Computed values

DFT-r2SCAN predicts that the (001) surface of cadmium dichloride (space group Pnnm, No. 58) (3.9 Å thick) has a mean nearest-neighbour (NN) spacing of 2.525 Å, a distance between the top and bottom atomic planes of the slab of 2.519 Å and a separation of the closest pair of atoms of 2.525 Å. r2SCAN+rVV10 predicts that K2OsTaO6 (space group Imma) has a formation energy from the elements of -2.2 eV/atom. DFT-r2SCAN gives ZrNbSb (space group I4/mmm, No. 139) a density of 7.99 g/cm³, a decomposition energy (negative if stable) of -10 meV per atom, a cohesive energy per atom of 5.52 eV/atom and a Fermi-level density of states of 0.58 per eV per atom. rVV10 gives Cs4SnF6 (space group Cm) a calculated minimum direct band gap of 3.68 eV. DFT-r2SCAN predicts that Ca6TeO6(O2)3 (space group R-3) has a formation energy from the elements of -2.3 eV/atom. DFT-PBEsol predicts that cadmium carbodiimide (space group R-3m, No. 166) has a G$_{H}$ of 24.24 GPa, an E$_{Hill}$ of 67.20 GPa, a c$_{11}$ of 119.9 GPa, a c$_{12}$ of 61.39 GPa and a c$_{13}$ of 81.79 GPa. DFT-r2SCAN predicts that NaMgAs (space group P4/nmm, No. 129) (uniaxially strained by -1.5% along [100], zero transverse strain) has a static dielectric constant κ of 15. DFT-PBE predicts that RbNaO (space group P4/nmm, No. 129) has a density of 3.66 g/cm³, a decomposition energy (negative if stable) of 10 meV per atom and a cohesive energy per atom of 2.70 eV/atom. an optimally tuned hybrid (PBE-based) gives aluminium orthophosphate (space group I-4, No. 82) an excess of the minimum direct energy gap over E$_{g}$ as predicted by the optimally tuned hybrid of 0.00 eV, a short-range HFX fraction α$_{SR}$ (tuned) of 44.0 % and a quadratic spread of the Wannier function used to tune the functional of 3.00 Å². DFT-r2SCAN predicts that Nb2Al (space group I4/mmm) has a volume per atom of 17 Å³/atom. DFT-r2SCAN predicts that Cs$_{14}$Cu$_{11}$O$_{13}$ (space group P1, No. 1) (remark: the magnetic order is undecided) has a total magnetic moment per atom of 0.0 μB/atom. an independent-particle absorption spectrum (r2SCAN, shifted to HSE06's gap) gives Ca$_{2}$Al$_{3}$O$_{6}$ (space group I-43m, No. 217) a birefringence at a wavelength of 589 nm of 0.000, a real part of the complex refractive index at 589 nm of 2.94 and a calculated optical absorption edge minus bandgap of 0.21 eV. r2SCAN+rVV10 predicts that AgFeBr4 (space group I-4) has a total magnetic moment per atom of 0.0 μB/atom. DFT-PBEsol gives RhGe (space group Pnma) a volume per atom of 15 Å³/atom. Measurements on RhGe (Pnma) find a volume of 15.01 Å³/atom (diffraction). DFT-HSE06 predicts that GaTeI (space group Pnma, No. 62) has a calculated minimum direct band gap of 2.40 eV. HSE03 predicts that w-boron nitride (space group P6$_{3}$mc, No. 186) (+1.5% shear deformation between [1-100] and [0001]) has a calculated minimum vertical band gap of 9.668 eV. In experiments on BN (hexagonal (h-BN), P63/mmc), the smallest direct gap is 6.4 eV (film, 300 K, photocurrent spectroscopy). r2SCAN+rVV10 predicts that BeCrCl$_{4}$ (space group P4$_{2}$/mcm, No. 132) has a formation energy from the elements of -1.5 eV/atom. DFT-r2SCAN predicts that Ca2(CN2)Cl2 (space group C2/m) has a single-particle level of the hole polaron measured from the VBM of 1.49 eV and a stabilisation energy of the self-trapped hole relative to the delocalised hole of 0.59 eV. DFT-PBE gives In$_{2}$BP$_{3}$ (space group I-4m2, No. 119) a formation energy from the elements of 0.1 eV/atom. DFT-PBEsol predicts that InAl2PAs2 (space group P3m1) (-2.25% uniaxial strain along [1-100]) has a softest optical mode frequency at q = 0 (negative if unstable) of 46.18 cm⁻¹, a lattice thermal conductivity at 300 K, averaged over x, y and z of 16.39 W/(m K), a lattice thermal conductivity κ$_{⊥}$ (normal to c) at 300 K of 19.52 W/(m K), a c-axis component of the lattice thermal conductivity tensor at 300 K of 10.13 W/(m K) and a κ$_{l}$,avg (300 K, no isotope scattering) of 16.40 W/(m K). r2SCAN+rVV10 predicts that Lu$_{3}$As$_{2}$Te (space group P-3m1, No. 164) has a volume per atom of 24 Å³/atom. DFT-r2SCAN predicts that Sr$_{3}$Co$_{3}$O$_{8}$ (space group P-3, No. 147) has a density of 5.05 g/cm³ and a cohesive energy per atom of 5.04 eV/atom. DFT-PBE predicts that (H$_{3}$O)CaF$_{3}$ (space group R3c, No. 161) has a total magnetic moment per atom of 0.0 μB/atom. PET-OMat-S (machine-learned potential) predicts that half-Heusler ZrCoAs has a softest optical mode frequency at q = 0 (negative if unstable) of 210.0 cm⁻¹, a lattice thermal conductivity at 300 K, averaged over x, y and z of 18.84 W/(m K) and a κ$_{l}$,avg (300 K, no isotope scattering) of 19.43 W/(m K).